DFT results

[r2SCAN meta-GGA] NbAgS2 (R3m, rhombohedral): net moment = 0.0 μB per atom
[r2SCAN meta-GGA] antiperovskite Mn3CuN (Pm-3m): volume = 12 Å³ per atom
[r2SCAN meta-GGA] Rb4Fe4O7F2 (P321): net moment = 0.0 μB per atom
[r2SCAN meta-GGA] AgSrSi3 (I4mm, tetragonal): density = 4.70 g/cm³, energy above competing phases = 137 meV/atom, cohesive energy = 3.92 eV/atom, states at Fermi level = 0.23 per eV per atom
[DFT (PBEsol)] Mo2BaP2 (I4/mmm, tetragonal): volume = 20 Å³ per atom
[DFT (PBE)] ordered WSe1.5S0.5, freestanding sheet: theoretical smallest direct gap = 1.582 eV
[r2SCAN meta-GGA] PtK3H6 (I4/mmm, tetragonal): highest vibration at Γ, without the longitudinal shift = 2158 cm⁻¹, lowest optical vibration = 45 cm⁻¹, frequency of H in step with its own copies = 1190 cm⁻¹
[r2SCAN+rVV10] NaSH (Cmc21, orthorhombic): net moment = 0.0 μB per atom
[a calculation of effective masses (r2SCAN on HSE06's structure, without spin-orbit coupling)] wurtzite CdO (P63mc, hexagonal): hole mass in the lightest direction = 1.44 mₑ, hole mass in the heaviest direction = 2.59 mₑ, holes' distance to the next band at their edge = 0.00 eV, electrons' least distance to the next band, among the states near their edge = 4.28 eV, holes' least distance to the next band, among the states near their edge = 0.00 eV, distance from the electrons' edge to the other spin's = 0.00 eV
[DFT (PBEsol)] PdCuAuZn (Pmmm): volume = 14 Å³ per atom
[Boltzmann equation in r2SCAN+D4] Nb3SeBr7 (P3m1, trigonal): mean lattice thermal conductivity at 300 K by the Boltzmann equation in r2SCAN = 3.87 W/(m K), lattice thermal conductivity in its worst direction at 300 K by the Boltzmann equation in r2SCAN = 0.82 W/(m K), share of the lattice thermal conductivity that is tunnelling between modes at 300 K by the Boltzmann equation in r2SCAN = 2 %
[r2SCAN meta-GGA] Pb2Sr (Imma, orthorhombic): theoretical band gap = 0.0 eV
[PET-MAD-S 1.6 (machine-learned potential)] Pb3S2Se (P-3m1, trigonal), Sb substitutional on S (SbS), 1 in 8: substitution energy = 1.9 eV
[rVV10] B2 YZn (Pm-3m) (remark: without LO-TO splitting): top optical phonon = 142 cm⁻¹
[DFT (PBEsol)] ordered ZnS0.5Se0.5 (P-4m2, tetragonal), P substitutional on Se (PSe), under -0.8% of biaxial strain in the (001) plane, 1 in 8: lattice constant a = 3.857 Å, lattice constant c = 5.518 Å, mean distance from the doped site to its 4 nearest neighbours = 2.287 Å, change in volume per atom = -0.592 %
[r2SCAN+rVV10] Cs2Se3 (Cmc21): shear modulus = 8 GPa, Young's modulus = 19 GPa
[r2SCAN meta-GGA] Ga3Ti2Hf3 (P63/mcm, hexagonal): density = 9.63 g/cm³, energy above competing phases = -49 meV/atom, cohesive energy = 5.18 eV/atom, states at Fermi level = 0.55 per eV per atom
[GW (G₀W₀@PBE)] antifluorite Be2C: theoretical smallest direct gap = 5.304 eV
[DFT-LDA] FeGeSi (Ima2, orthorhombic), spins alternating (001) planes: density of states within about 0.4 eV of the Fermi level = 0.510 states/eV per atom, largest spin moment on one atom = 1.072 μB
[r2SCAN, from the optical spectrum] PtY4Te3 (Pm-3m, cubic): plasma energy of the free electrons = 3.35 eV
[r2SCAN meta-GGA] In2MgSrO5 (Cmcm, orthorhombic): mean electron mass = 0.31 electron masses
[RPBE] TaScO4 (Cmmm, orthorhombic) (remark: doubtful: it includes the strain energy of another functional's geometry): energy of formation = -3.0 eV per atom
[r2SCAN meta-GGA] CoAgAl3 (P3m1) (remark: without LO-TO splitting): top optical phonon = 376 cm⁻¹
[DFT (PBEsol)] alpha-MgH2 (P42/mnm), at 7.5 GPa: lattice constant a = 4.258 Å, lattice constant c = 2.940 Å, density = 1.640 g/cm³, mean distance to the nearest neighbour = 1.837 Å, shortest distance from Mg to its first shell of neighbours = 1.837 Å, longest distance from Mg to its first shell of neighbours = 1.881 Å [observed: MgH2 (rutile, P42/mnm) at ambient pressure: a = 4.518, c = 3.021 Å (powder, synchrotron XRD); MgH2 (β, rutile, P42/mnm) at ambient pressure: density 1.42 g/cm³ (from unit cell)]
[HSE06 hybrid DFT] CsAu3P2H2 (P-3m1): theoretical band gap = 2.3 eV
[r2SCAN+rVV10] NaSbF6 (R-3, rhombohedral): density = 3.83 g/cm³, energy above competing phases = -185 meV/atom, cohesive energy = 3.91 eV/atom
[r2SCAN meta-GGA] KB5C (P4/nmm, tetragonal): net moment = 0.0 μB per atom
[r2SCAN meta-GGA] LiSbSe2 (Cm, monoclinic): density = 4.87 g/cm³, energy above competing phases = 9 meV/atom, cohesive energy = 3.00 eV/atom
[DFT (PBEsol)] B1 CaS, +1.6% biaxial strain in the (001) plane: density = 2.612 g/cm³, mean distance to the nearest neighbour = 2.801 Å, shortest distance from S to its first shell of neighbours = 2.801 Å, longest distance from S to its first shell of neighbours = 2.861 Å, strain normal to the (001) plane = -0.522 % [observed: unstrained CaS (oldhamite, cubic, Fm-3m): density 2.59 g/cm³]
[r2SCAN with spin-orbit coupling] NaCl-type HgO: inversion energy by r2SCAN (negative if inverted) = -0.31 eV
[r2SCAN meta-GGA] TiN: volume = 9 Å³ per atom [observed: volume 9.51 Å³/atom (diffraction)]
[isotropic Eliashberg theory in r2SCAN] Ca2H2Br (P-3m1, trigonal): superconducting temperature by isotropic Eliashberg theory in r2SCAN = 0.2 K